First-principles data

## Yb2SnNbO6 (space group C2/m)
DFT (r2SCAN) results
Drude plasma frequency: 0.29 eV
rms band velocity at the Fermi level: 0.17 ×10⁵ m/s
ρλ: 107 ×10⁻¹⁶ Ω m²
minimum plasma frequency: 0.18 eV
largest intraband plasma frequency: 0.37 eV
resistivity–mean free path product along the best axis: 66.6 ×10⁻¹⁶ Ω m²

## SrMgGaAl$_{2}$ (space group No. 44)
DFT (r2SCAN) results
interband ε$_{2}$ averaged over 800–2500 nm: 22

## PtGeTe (space group No. 31)
DFT (r2SCAN) results
CIE 1976 lightness: 77
color coordinate a*: 2
color parameter b*: -3
colour coordinate C* (CIELAB): 3

## EuIn2Se2S2 (space group Cccm)
r2SCAN+rVV10 results
distance to the convex hull: 10 meV/atom
E$_{coh}$: 3.96 eV atom⁻¹
mass density: 5.40 g cm⁻³

## Pb$_{3}$Zn$_{3}$WO$_{6}$(PO$_{4}$)$_{2}$ (space group No. 150)
DFT (r2SCAN) results
remark: signs depend on the cell's orientation
d11 coefficient for second-harmonic generation: -3.08 pm/V

## Cu$_{2}$CrS$_{4}$ (space group No. 121), electron carriers
r2SCAN + spin-orbit coupling results
remark: The undoped crystal's own electrons and holes change the coefficient by 10 μV/K or more up to 10²⁰ per cm³ at 600 K and up to 10²⁰ at 900 K, and the second set's often at heavier doping and lower temperature too. Those values, of which some even have their sign reversed, hang on the gap, and on giving electrons and holes the same relaxation time. r2SCAN usually makes a gap too narrow. HSE06 gives these bands a gap of 1.15 eV
thermopower at 900 K for a doping level of 1e+18 cm⁻³: 186 μV K⁻¹
thermopower at 900 K for a doping level of 1e+19 cm⁻³: 167 μV K⁻¹
thermopower at 900 K for a doping level of 1e+20 cm⁻³: -70 μV K⁻¹
thermopower at 900 K for a doping level of 1e+21 cm⁻³: -225 μV K⁻¹

## barium metastannate (space group No. 148)
r2SCAN+D3(BJ) results
calculated minimum vertical band gap: 3.875 eV
observed: BaSnO3 (cubic perovskite, Pm-3m): smallest direct gap 3.57 eV (single crystal, 300 K, STEM-EELS)

## P-31m BaSb2O6(10-11) on R-3m KNdS2(0001)
r2SCAN+rVV10 with HSE06 band edges results
remark: 4f levels left out
hole barrier from BaSb$_{2}$O$_{6}$ into KNdS$_{2}$: -4.27 eV
electron barrier from KNdS$_{2}$ into BaSb$_{2}$O$_{6}$: -2.48 eV